Calculated properties

BaPt4As6 (C2/c) by DFT (r2SCAN) -> mean electron mass 0.29 electron masses
K4EuP2S8 (Ibam) by r2SCAN+rVV10 -> percent change of axes for 1 percent of volume (a) 0.31, percent change of axes for 1 percent of volume (b) 0.43, percent change of axes for 1 percent of volume (c) 0.26
lutetium oxide bromide, freestanding sheet, parallel-stacked bilayer, Br on top of Lu by rVV10 -> binding energy of the two layers 0.289 J/m²
intermetallic Ti2Pd3Pt (Cmmm) by DFT (r2SCAN) -> magnetisation 0.17 T, spin polarisation at Fermi level 48 %
Ti6SiAs2 (P-62m) by DFT (r2SCAN) -> electrons per atom (filled shells, Ti 3d) 3.0, band centre from the Fermi level (filled shells, Ti 3d) -1.84 eV, electrons per atom (filled shells, Si 3p) 3.2, band centre from the Fermi level (filled shells, Si 3p) -3.36 eV, electrons per atom (filled shells, As 4s) 1.5, band centre from the Fermi level (filled shells, As 4s) -12.22 eV
MgPb2SnSe2S2 (Cm), 1/1 SL by GLLB-SC -> calculated band gap 0.96 eV
cesium nickel iridium oxide (Cs2NiIrO6) (P-3m1) by r2SCAN+U -> largest spin moment within a sphere 1.07 μB
film of PbSe(111) [Fm-3m] on Bi2GeTe4(0001) [R-3m] by r2SCAN+rVV10 -> work of separation 0.346 J/m², shortest distance across 3.46 Å, interface dipole -0.177 eV
ZrNiTaP metallic glass (atomic ratio Zr:Ni:Ta:P = 77:9:6:8) by DFT (r2SCAN) (remark: a learned potential made the glass) -> harmonic heat capacity (100 K) 0.195 J/(g K), harmonic heat capacity (150 K) 0.235 J/(g K), harmonic heat capacity (200 K) 0.253 J/(g K), harmonic heat capacity (250 K) 0.262 J/(g K), harmonic heat capacity (300 K) 0.267 J/(g K), harmonic heat capacity (400 K) 0.273 J/(g K)
intermetallic Mg8PtCu2 (C2/m) by DFT (r2SCAN) -> interband ε2 (0.5 eV) 115, interband ε2 (0.75 eV) 57, interband ε2 (1 eV) 33, interband ε2 (1.25 eV) 23, interband ε2 (1.5 eV) 19, interband ε2 (2 eV) 18
inverse spinel copper(II) gallate (Imma), at a temperature of 300 K by DFT (r2SCAN) -> median free path (heat carriers) 150 nm, median speed (heat carriers) 3.8 km/s, median lifetime (heat carriers) 34 ps
NbPdZn (Cmcm) by DFT (r2SCAN) -> width of hyperbolic range 0.00 eV, mean interband ε2 from 800 to 2500 nm 46
CaHe2ZrF6 (Fm-3m) by PET-MAD-S 1.6 (machine-learned potential) -> energy of formation -3.24 eV per atom
hafnium tin sulfide (Hf3Sn2S8) (C2/m) by DFT (r2SCAN) -> nearest neighbours (Hf–S) 2.50 Å, nearest neighbours (Sn–S) 2.66 Å
NaAlO2 (P41212) by r2SCAN+rVV10 -> energy of formation -2.84 eV per atom [lab value: NaAlO2 (Pna21): formation enthalpy -1130 kJ/mol (298 K, thermochemical tables)]
a-InGeSe (atomic ratio In:Ge:Se = 10:38:52) by r2SCAN with HSE06's shift (remark: a learned potential made the glass) -> refractive index at 1550 nm 3.486